First-principles data

Eu2GeSe4 (space group P21/m, monoclinic); r2SCAN+rVV10; mean Bader charge on europium atoms 1.49 e; mean Bader charge on germanium atoms 0.98 e; mean Bader charge on selenium atoms -0.99 e
C12H16N2O5S (space group P-1); r2SCAN+rVV10; minimum H–N interatomic distance 1.02 Å; minimum H–O interatomic distance 1.03 Å; minimum C–H interatomic distance 1.08 Å; minimum C–O interatomic distance 1.22 Å; C–C nearest-neighbor distance 1.38 Å; minimum O–S interatomic distance 1.44 Å
SrZrSiO5 (space group C2/c, monoclinic), holes; r2SCAN + spin-orbit coupling; max. power factor/τ (T = 300 K) 30 ×10¹⁰ W/(m K² s); max. power factor/τ (T = 600 K) 39 ×10¹⁰ W/(m K² s); max. power factor/τ (T = 900 K) 42 ×10¹⁰ W/(m K² s)
dysprosium oxide (space group Ia-3, cubic); r²SCAN; specific heat c at T = 300 K 0.276 J/(g K)
RbBaPuO4 (space group I4mm, tetragonal); r2SCAN+U; minimum Pu–O interatomic distance 2.02 Å; minimum Ba–O interatomic distance 2.67 Å; minimum Rb–O interatomic distance 2.72 Å
YNbRh2Sb2 (space group Pmn21, orthorhombic); HSE06 + spin-orbit coupling; ratio of electrical conductivity to relaxation time at 600 K without doping 0.00015 ×10¹⁸ per Ω m s; ratio of electrical conductivity to relaxation time at 900 K without doping 0.0093 ×10¹⁸ per Ω m s
Ba4Cu3TiO9 (space group Pm-3n, cubic); r2SCAN shifted to the HSE06 gap; refractive index in the long-wavelength limit 2.29; electronic contribution to the dielectric constant 5.23; n at 589 nm 2.46; Abbe value 7.4; E_onset (direct absorption, α = 1/μm) 2.94 eV; computed E_onset − Eg 0.27 eV
AlTaO4 (space group I41md), F on O's site, site 8b at 0 0.2 0.25; r2SCAN with HSE06 band edges (remark: further charges may be stable); (+1/0) defect level above the top of the valence band 3.52 eV; (+1/0) defect level below the bottom of the conduction band 0.75 eV
full-Heusler Co2MnGa, +1.5% strain applied along the [111] axis; LDA; computed electronic band gap 0.00 eV; vs measured: unstrained Co2MnGa (L2_1 full Heusler, Fm-3m): band gap = 0 eV (metallic, no gap)
PdGeO4 (space group C2/m, monoclinic), Va_Pd center, in equilibrium with the competing phases the host would decompose into; r2SCAN+rVV10 with HSE06 band edges; formation energy in the +2 charge state with the Fermi level at the valence band maximum 3.43 eV; formation energy in the +1 charge state with the Fermi level at the valence band maximum 3.75 eV; formation energy in the 0 charge state with the Fermi level at the valence band maximum 4.95 eV; formation energy in the -1 charge state with the Fermi level at the valence band maximum 6.87 eV; formation energy in the -2 charge state with the Fermi level at the valence band maximum 9.16 eV; formation energy in the -3 charge state with the Fermi level at the valence band maximum 12.38 eV
zinc selenate (space group Cmcm, orthorhombic), conduction-band electrons; HSE06 + spin-orbit coupling; Seebeck coefficient at 600 K and a carrier concentration of 1e+18 cm⁻³ -463 μV/K; Seebeck coefficient at 600 K and a carrier concentration of 1e+19 cm⁻³ -269 μV/K; Seebeck coefficient at 600 K and a carrier concentration of 1e+20 cm⁻³ -104 μV/K
Zr4Ti2C3Sb3 (space group C2/c, monoclinic); r²SCAN; Zr-4d N(EF) per eV per Zr atom 0.60; Ti-3d N(EF) per eV per Ti atom 0.90; C-2p N(EF) per eV per C atom 0.084; Sb-5s N(EF) per eV per Sb atom 0.024; Sb-5p N(EF) per eV per Sb atom 0.54
Sr5Ca5Mg2 (space group C2/m, monoclinic); r²SCAN; principal component of the electric field gradient at the magnesium site -0.54 ×10²¹ V/m²; EFG asymmetry (Mg) 0.13; magnitude of CQ(Mg) 2.58 MHz; highest pure quadrupole resonance frequency of magnesium 0.771 MHz
AgGaSSe (space group I212121, orthorhombic); r²SCAN; a 5.766 Å; b-axis lattice constant 5.986 Å; c-axis lattice parameter 10.70 Å; ρ 5.190 g/cm³; average distance from each atom to its closest neighbor 2.390 Å
Y3O4Br (space group Cmcm, orthorhombic), Se_Br center; r2SCAN with HSE06 band edges; N_unpaired (q = +1) 2; N_unpaired (q = 0) 1; N_unpaired (q = -1) 0.00
RbAgF5 (space group C2/m); PET-MAD-S 1.6 (machine-learned potential); volume 15.9 Å3/atom
K2Tl4O7 (space group P-31m, trigonal); r2SCAN + spin-orbit coupling; valence-band spin-splitting energy 0.00 meV; valence-band spin-splitting coefficient α 0.00 eV Å; spin splitting of the conduction band 0.00 meV; k-linear conduction-band spin-splitting coefficient 0.00 eV Å
rutile tin dioxide, Ba_Sn center; HSE06; zero-phonon line for hole capture in charge state -2 1.55 eV; Franck–Condon shift for hole capture at charge -2 0.65 eV; avg. phonon energy (h⁺ capture at q = -2) 49 meV; lower-bound estimate of the Huang–Rhys parameter S for hole trapping in charge state -2 13.4; ΔEb (classical, nonradiative hole capture, q = -2) 0.31 eV; free-to-bound emission peak (radiative hole capture, initial q = -2) 0.90 eV
Ti2TaS5Se (space group P3m1), at 3 GPa; r2SCAN+D3(BJ) (remark: without LO-TO splitting); highest phonon wavenumber at q = 0 (without LO–TO splitting) 420 1/cm
Ru2P on Cd2SeTe(110); r2SCAN with HSE06 band edges (remark: this method failed its lab check); n-type SBH 0.14 eV; p-type SBH 0.96 eV
zinc-blende ZnSe (space group F-43m), Se on Zn's site; DD-RSH-CAM; (+2/+1) defect level above the top of the valence band 0.57 eV; (+2/+1) defect level below the bottom of the conduction band 2.49 eV; (+1/0) defect level above the top of the valence band 0.96 eV; (+1/0) defect level below the bottom of the conduction band 2.10 eV; (0/-1) defect level above the top of the valence band 2.21 eV; (0/-1) defect level below the bottom of the conduction band 0.85 eV
rock-salt AgBr (space group Fm-3m), electrons; r2SCAN + spin-orbit coupling; Seebeck coefficient at 900 K and a carrier concentration of 1e+18 cm⁻³ -441 μV/K; Seebeck coefficient at 900 K and a carrier concentration of 1e+19 cm⁻³ -249 μV/K; Seebeck coefficient at 900 K and a carrier concentration of 1e+20 cm⁻³ -91 μV/K
Sc3CoNi2 (space group Cmmm, orthorhombic); r²SCAN; minimum Sc–Co interatomic distance 2.72 Å; minimum Sc–Ni interatomic distance 2.72 Å
BiSb3Te3S3 (space group Cm, monoclinic), conduction-band electrons; HSE06 + spin-orbit coupling; max. power factor/τ (T = 300 K) 3.5 ×10¹⁰ W/(m K² s); max. power factor/τ (T = 600 K) 13 ×10¹⁰ W/(m K² s); max. power factor/τ (T = 900 K) 25 ×10¹⁰ W/(m K² s)